DFT results

Formula & Symmetry & Case & measured & Theory & Remark & Result \\
\hline
MnLi₂SiO₄ & Pc & at 600 kelvin & - & r2SCAN+U & - & κ_L ∥ a (within one 100 nm grain) 3.3 W m⁻¹ K⁻¹; intragranular κ_lat along the b axis (grain size 100 nm) 2.6 W m⁻¹ K⁻¹; κ_L ∥ c (within one 100 nm grain) 3.0 W m⁻¹ K⁻¹ \\
NiZrSi & Pnma & (001)-oriented surface, Ni termination above Si & - & r2SCAN meta-GGA & - & work function 4.3 eV \\
Ti₂GeC & R3̄m & - & - & r2SCAN meta-GGA & - & plasma frequency 4.55 eV; Fermi-surface rms average of v_F 4.35 ×10⁵ m/s; interconnect figure of merit ρλ 11.7 ×10⁻¹⁶ Ω m²; smallest intraband plasma frequency 3.77 eV; highest plasma frequency ω_p in any direction 4.89 eV; product of resistivity and electron mean free path along the most favourable axis 10.4 ×10⁻¹⁶ Ω m² \\
Fe₉Hf₂Y & R3̄m & - & - & r2SCAN meta-GGA & - & μ_0M 1.23 T; spin polarization ratio at the Fermi level -30 % \\
Re (0001) in contact with TaN-terminated Ta₂N (1̄21̄1) (ε-Fe2N structure) & - & - & - & r2SCAN+rVV10 & - & interface separation energy 4.65 J m-2; work of adhesion W_ad (at most 2γ_metal) 4.65 J m-2; wetting angle 63.3 deg; equilibrium interface separation d_eq 2.23 Å \\
ordered HfMo₀.₅W₀.₅O₅ & Pm & - & - & r2SCAN meta-GGA & doubtful & a-axis lattice constant 6.433 Å; mean bond length at the Mo site for 6-fold coordination 1.976 Å \\
NbS₃ & P2₁/c & hydrogen interstitial & - & r2SCAN+rVV10 with HSE06 band edges & - & (0/−) defect level above the top of the valence band 0.78 eV; (0/−) defect level below the bottom of the conduction band 0.32 eV \\
CdV₂Cl₆ & C2/m & 2D slab, 2-layer slab & - & rVV10 & not the ground state & cleavage energy E_cl 0.3 J m-2 \\
pseudowollastonite-type YSiO₂N & C2/c & carbon-on-oxygen substitution, Wyckoff position 8f (0.16, 0.48, 0.7) & - & r2SCAN with HSE06 band edges & By its imaginary polar vibration the perfect crystal would distort at 0 K, and these numbers are for the undistorted form & 0–0 transition energy for hole capture starting from charge state -2 3.01 eV; relaxation energy for hole capture in charge state -2 1.07 eV; avg. phonon energy (h⁺ capture at q = -2) 69 meV; Huang–Rhys factor (lower bound) for hole capture in the -2 charge state 15.4; classical nonradiative hole-trapping barrier (defect charge -2 before capture) 0.89 eV; emission maximum assuming radiative hole capture by a center of charge -2 1.95 eV \\
L12 AlTi₃ & Pm3̄m & - & AlTi3 (P63/mmc): bulk modulus 113 GPa & r2SCAN meta-GGA & - & log-log slope of magnetic moment versus volume 7.23; inverse volume compressibility 108 GPa \\
amorphous Al₃NO₃ & - & interstitial aluminum, site-averaged & - & HSE06 hybrid DFT & this method missed its lab check in oxides; a learned potential made the glass & E_vert(+2→+3) referenced to the valence band maximum 0.54 eV; vertical defect level below E_c, charge state +2 to +3 4.04 eV; E_vert(+1→+2) referenced to the valence band maximum 0.93 eV; vertical defect level below E_c, charge state +1 to +2 3.65 eV \\
Mg₂BaP₂O₈ & P3̄ & biaxially strained by -2% in the (0001) plane & - & r2SCAN meta-GGA & - & strain energy per atom 4.916 meV per atom; average in-plane stress (tensile positive) -2.328 GPa \\
Mg5SeS4 & I4/mmm & S on Se's site, in the growth that favours it most & - & r2SCAN with HSE06 band edges & Its formation energy is below zero at every Fermi level, so either the crystal takes up this defect in bulk, or a competing phase that would limit it isn't listed & formation energy with the Fermi level at midgap -0.12 eV \\
Al (001) in contact with TiB (210) (FeB structure) & - & - & - & r2SCAN+rVV10 & this method failed its lab check & interface separation energy 3.18 J m-2; work of adhesion W_ad (at most 2γ_metal) 2.39 J m-2; wetting angle 0 deg \\
Nb6RhIr & Pm-3 & - & - & r2SCAN meta-GGA & metallic, and in good metals electrons carry most of the heat & Pugh's ratio B/G 2.18; longitudinal sound velocity 5.89 km/s; S-wave velocity V_S 3.15 km/s; v_m 3.51 km/s; characteristic Debye temperature Θ 406 K; minimal lattice thermal conductivity (k_min) 1.0 W m⁻¹ K⁻¹ \\
Ni₄Sr₃Li₃N₄ & Immm & - & - & r2SCAN meta-GGA & - & Sr 4d projected DOS at the Fermi level (states/eV per Sr atom) 0.30; Ni 3d projected DOS at the Fermi level (states/eV per Ni atom) 0.74; N 2p projected DOS at the Fermi level (states/eV per N atom) 0.36 \\
GaPd₇P₂Te₂ & I4/mmm & - & - & r2SCAN meta-GGA & - & volume-normalized absorption cross section of a small nanosphere in water (400–700 nm) 16 μm²/μm³; volume-normalized absorption cross section of a small nanosphere in water (700–1350 nm) 3.0 μm²/μm³ \\
ZrLi₂Na₂O₄ & C2/m & - & - & HSE06+BSE & - & binding energy of the lowest zero-momentum exciton 0.971 eV; E_opt (first bright exciton) 4.201 eV; refractive index at λ = 589 nm from the Bethe–Salpeter equation 1.915 \\
LiFeP2O7 & P21 & - & Néel temperature 26.9 K (by ac susceptibility, on a single crystal) & r2SCAN+U & - & antiferromagnetic-to-paramagnetic transition temperature 31 K; molecular-field ordering temperature 44 K; Curie-Weiss temperature θ_CW -54 K; magnon energy bandwidth 5.1 meV; maximum magnon velocity v_max 3.1 km/s; slowest magnon speed 0.90 km/s \\
La2Rh4As3P & P-4m2 & - & - & r2SCAN meta-GGA & - & largest local spin moment inside an integration sphere 0.30 μB \\
La₅P₄Br & I4/m & - & - & r2SCAN+rVV10 & - & G-modulus 43 GPa; tensile modulus 109 GPa \\
BiBr3 & C2/m & -0.5% biaxial strain in the (001) plane & - & rVV10 & - & frequency of the lowest Γ-point optical mode (negative values denote imaginary frequencies) 33.28 cm-1 \\
CeSrRbCl₆ & P3̄1c & - & - & r2SCAN+U shifted to the HSE06 gap & - & refractive index at 589 nm (E ⊥ c) 1.54; real part of the refractive index for E ∥ c at 589 nm 1.52 \\
SnPdTe & P2₁3 & - & - & r2SCAN meta-GGA & - & N(E_F) with SOC 0.25 per eV per atom \\
Sn₃Sc₄ & I4̄3d & - & - & r2SCAN meta-GGA & - & volume-normalized absorption cross section of a small nanosphere in water (400–700 nm) 16 μm²/μm³; volume-normalized absorption cross section of a small nanosphere in water (700–1350 nm) 5.0 μm²/μm³ \\
AmCsPS₄ & P2₁/m & - & - & HSE06 hybrid DFT & - & theoretical energy gap 1.4 eV \\
TmKRb₂F₆ & C2/m & - & - & r2SCAN meta-GGA & - & heat of formation -3.6 eV atom⁻¹ \\
Ir₂SnNa₂S₆ & C2/m & - & - & r2SCAN meta-GGA & - & average QTAIM atomic volume of Na 9.7 Å^3; average QTAIM atomic volume of Sn 15.3 Å^3; average QTAIM atomic volume of Ir 15.9 Å^3; average QTAIM atomic volume of S 26.2 Å^3 \\
ordered Rb₀.₅K₀.₅PbSb & P3m1 & - & - & DFT (PBEsol) & - & theoretical E_g^dir 0.609 eV \\
CrAl₃O₆ & P3̄1c & (0001)-oriented surface & - & r2SCAN+U & - & surface energy γ 1.1 J m-2 \\
Hf & Fmm2 & - & - & r2SCAN meta-GGA & - & average interband ε₂ between 800 and 2500 nm 41 \\
InCuSeS & Pmm2 & SL with (m, n) = (3, 3) & - & DFT (PBEsol) & - & Hill-averaged shear modulus G_H 24.18 GPa; VRH-averaged elastic modulus E 64.97 GPa; Hill-averaged Poisson ratio 0.343; longitudinal wave speed c_L in a polycrystal 4.344 km/s; transverse wave speed c_T in a polycrystalline solid 2.122 km/s; Debye temperature (elastic) 251.8 K \\